Simulation summary

Sr2AgGa (Fm-3m)
functional: r2SCAN meta-GGA
density of electronic states g(E) within roughly 0.2 eV on either side of the Fermi level: 0.774 states/eV per atom
mean Fermi velocity ⟨vF⟩: 4.708 10⁵ m/s
direction-averaged Drude plasma frequency: 4.218 eV
product of resistivity and electron mean free path, averaged over directions: 15.36 10⁻¹⁶ Ω m²

monoclinic Li₂MnCl₆ (P2₁/c)
functional: r2SCAN+U
magnetization: 0.18 T

trigonal YInGa₂N₄ (P3m1)
functional: mBEEF
average volume per atom: 14 A^3/atom

MgAl₂Se₄/MoSeS bilayer
functional: r2SCAN+rVV10 with HSE06 band edges
remark: this method failed a lab check: barrier for holes
valence band discontinuity ΔEv (positive if higher in MoSeS): -0.901 eV

trigonal La₂Pt₂SbP (P3m1)
functional: r2SCAN meta-GGA
zz component of the Sb electric-field-gradient tensor in its principal axis system: -6.35 ×10²¹ V/m²
EFG asymmetry (Sb): 0.00
magnitude of CQ(Sb): 83.3 MHz
position of the highest-frequency peak in the antimony NQR spectrum: 25.0 MHz
zz component of the P electric-field-gradient tensor in its principal axis system: -7.34 ×10²¹ V/m²
EFG asymmetry (P): 0.00

LaBi3S6 (P21/m), neutral S vacancy, site 2e at 0.58 0.25 0.41, S-rich
functional: r2SCAN+rVV10
E_form: 1.9 eV

chalcostibite CuSbS₂, uniaxial strain ε = +3% along [100]
functional: HSE06 hybrid DFT
calculated min. direct gap: 1.608 eV
measured: unstrained CuSbS2 (Pnma): smallest direct gap 1.6 eV (300 K, optical absorption)

W(110) deposited on In₂O₃(110) (bixbyite type)
functional: r2SCAN+rVV10
remark: the interface didn't stay intact; this method failed a lab check: a work of adhesion's change between two substrates
interface separation energy: 2.49 J m⁻²
Wad (capped at 2γ_metal): 2.49 J m⁻²
Young–Dupré contact angle: 111 °

tetragonal K₂PaF₆ (P4₂/mnm)
functional: r2SCAN meta-GGA
effective mass of electrons: 11.00 m₀

RaBaDy4O8 (Pmc21)
functional: PBE0
high-frequency relative permittivity: 3.86

TbTaO4 (C2/c), Tb vacancy, in the growth that favours it most
functional: r2SCAN with HSE06 band edges
energy of defect formation with the Fermi level at the gap centre: 1.94 eV

trigonal Sr₆Ru₃O₁₄ (P3)
functional: r2SCAN meta-GGA
net magnetic moment μ: 0.0 μB/atom

tetragonal Ga₂GeS (I4̄2d), (1 0 1) slab, top layer a half layer of Ga, then S, Ga and Ge
functional: r2SCAN meta-GGA
calculated surface electronic gap: 0.70 eV

rhombohedral PaOTeBr (R3m)
functional: r2SCAN shifted to the HSE06 gap + SOC
ordinary index no at 589 nm (E ⊥ c): 2.93
nc(589 nm): 3.27

hexagonal Y₃Mg₃RhIrCu (P6̄)
functional: r2SCAN meta-GGA
shear modulus of elasticity: 31.5 GPa
Young's modulus: 83.6 GPa
Poisson's ratio (μ): 0.33
D_calc: 6.23 g/cm^3
K: 81.7 GPa
A^U: 0.25

Sc4Zr5 (I4/mmm)
functional: r2SCAN meta-GGA
orbital-resolved DOS at EF for Sc 3d (eV⁻¹ per Sc atom): 0.82
orbital-resolved DOS at EF for Zr 4d (eV⁻¹ per Zr atom): 1.36

orthorhombic GaTeCl (Pnnm)
functional: r2SCAN + SOC
SOC-induced valence-band spin splitting: 0.00 meV
valence-band linear Rashba/Dresselhaus spin-splitting coefficient: 0.00 eV Å
conduction-band spin splitting: 0.00 meV
linear spin-splitting coefficient of the conduction band: 0.00 eV Å

K2NpW3O12 (R-3m)
functional: r2SCAN+U
number of 5d electrons per tungsten atom in filled states: 2.9
occupied W 5d band center relative to the valence band maximum: -5.31 eV
number of 2p electrons per oxygen atom in filled states: 4.8
occupied O 2p band center relative to the valence band maximum: -3.43 eV

orthorhombic SrCaMgSbAs (Cmc2₁)
functional: r2SCAN+rVV10
mh* along c: 0.19 m₀
hole effective mass along b: 0.59 m₀
mh* along a: 1.1 m₀

orthorhombic Co₂Ge (Pnma), uniaxial strain ε = -1.6% along [010]
functional: DFT (PBEsol)
cell parameter a: 4.970 Å
lattice parameter b: 3.710 Å
unit-cell edge length c: 7.175 Å
D_calc: 9.564 g/cm^3
mean nearest-neighbour distance: 2.332 Å
shortest Ge nearest-neighbour distance: 2.316 Å
measured: Co2Ge (orthorhombic Co2Si-type, Pnma): a = 5.02, b = 3.82, c = 7.26 Å (XRD, on the paper's own axes); unstrained Co2Ge (hexagonal, P63/mmc): density 8.91 g/cm³

tetragonal La₄P₃Se (I4/mmm)
functional: DFT (PBEsol)
density of electronic states g(E) within roughly 0.2 eV on either side of the Fermi level: 0.261 states/eV per atom
isotropic shear modulus μ (Hill approximation): 46.19 GPa
isotropic Young's modulus in the Voigt–Reuss–Hill (VRH) scheme: 116.1 GPa
elastic stiffness constant C11: 189.9 GPa
elastic stiffness constant C12: 24.55 GPa
elastic stiffness constant C13: 24.74 GPa

tetragonal ScMg₂ZrCu₂Au₂ (P4̄m2)
functional: r2SCAN meta-GGA
ε1 at 633 nm: -2.1
imaginary part of the dielectric function at 633 nm: 11

orthorhombic Pd₂Au (Immm)
functional: r2SCAN meta-GGA
(ρλ)_max (worst transport axis): 9.81 ×10⁻¹⁶ Ω m²
spin polarization of the current: 5 %

orthorhombic MgIr₂Zn₃ (Cmmm)
functional: r2SCAN meta-GGA
hyperbolic bandwidth: 0.00 eV
interband ε2 averaged over 800–2500 nm: 22

tetragonal PtAuCuIn (I4̄m2), (1 0 0) slab, film thickness 9.9 Å
functional: PET-OMat-S (machine-learned potential)
surface energy: 1.1 J m⁻²

trigonal CaHfTeO₆ (P3̄1c)
functional: r2SCAN meta-GGA
ωLO,max: 725 1/cm

Te₅₁As₂₅Ge₂₄ glass
functional: r2SCAN+rVV10
remark: a learned potential made the glass; this method failed its lab check; its conductivities tend to be low
Allen–Feldman thermal conductivity κAF at T = 100 K: 0.128 W m⁻¹ K⁻¹
Allen–Feldman thermal conductivity κAF at T = 150 K: 0.133 W m⁻¹ K⁻¹
Allen–Feldman thermal conductivity κAF at T = 200 K: 0.135 W m⁻¹ K⁻¹
Allen–Feldman thermal conductivity κAF at T = 250 K: 0.137 W m⁻¹ K⁻¹
Allen–Feldman thermal conductivity κAF at T = 400 K: 0.138 W m⁻¹ K⁻¹
Allen–Feldman thermal conductivity κAF at T = 500 K: 0.138 W m⁻¹ K⁻¹

monoclinic In₂Se₃ (Cc), Mg incorporated on the In sublattice (MgIn), Wyck. 4a, frac. coords. 0 0.08 0, most defect-favoring growth limit
functional: r2SCAN+rVV10 with HSE06 band edges
remark: further charges may be stable
energy of defect formation with the Fermi level at the gap centre: 0.66 eV

orthorhombic Rb₂Mn₃Se₄ (Ibam), neutral Mn-on-Rb antisite (MnRb), 36 atoms/cell
functional: r2SCAN meta-GGA
remark: not the ground state
cell spin magnetic moment: 64 Bohr magnetons
highest spin magnetic moment among all atomic sites: 4.482 Bohr magnetons

PbS(111) covered by Sb₂Te₃(0001)
functional: r2SCAN+rVV10
work of separation per unit area: 0.320 J m⁻²
shortest interatomic distance across the interface: 3.50 Å

As₂Te₃(201) covered by ZrSi₂(010)
functional: r2SCAN+rVV10
remark: this method failed a lab check: work of separation
work of separation per unit area: 2.36 J m⁻²

monoclinic W₃₂Mo₃₂Ni (Cm), spin-paired calculation
functional: r2SCAN meta-GGA
D_calc: 14.57 g/cm^3
crystal binding energy relative to isolated atoms: 6.67 eV atom⁻¹
DOS at EF: 0.446 per eV per atom